DFT results

| crystal | space group | system | functional | result | observed |
|---|---|---|---|---|---|
| Mg₄Te₃Se | R3m, rhombohedral | - | r²SCAN+rVV10 | per-atom electron population of the occupied Te(5s) states 1.9; tellurium 5s band centre (filled states only, valence band top at zero) -9.96 eV; per-atom electron population of the occupied Te(5p) states 5.3; tellurium 5p band centre (filled states only, valence band top at zero) -1.47 eV; per-atom electron population of the occupied Se(4p) states 5.4; selenium 4p band centre (filled states only, valence band top at zero) -2.09 eV | - |
| δ′-dititanium nitride | - | ε_biax = -3% in the (100) plane | PET-OMAD-S (machine-learned potential) | min. optical phonon freq. at Γ (imag. as negative) 217.4 cm⁻¹ | - |
| triclinic cobalt metavanadate | - | - | r²SCAN+U | volume per atom 11.1 Å3/atom | volume 11.04 Å³/atom (diffraction) |
| AgGa(IO₃)₄ | P-1, triclinic | - | r²SCAN+rVV10 shifted to the HSE06 gap | refractive index at 589 nm in a direction 53° from the a axis 2.06; refractive index at 589 nm for light polarized at 38° to b 2.14; principal index of refraction at λ = 589 nm with vibration direction 15° from c 2.22 | - |
| Li₄TlSbO₆ | C2, monoclinic | - | DFT-r2SCAN | ΔHf -1.75 eV per atom | - |
| Mg8Pt2Ag | C2/m | - | DFT-r2SCAN | N(EF) 0.33 per eV per atom | - |
| Li₂Ba₂SrCaSi₂N₆ | Cc, monoclinic | - | r²SCAN+U ΔSCF, scaled to measurement | estimated position of the lowest-energy 4f–5d absorption of trivalent cerium 1.54 eV | - |
| YNiAs₂ | P4/nmm, tetragonal | - | DFT-r2SCAN | average Bader charge of Y 1.74 e; average Bader charge of Ni -0.08 e; average Bader charge of As -0.83 e | - |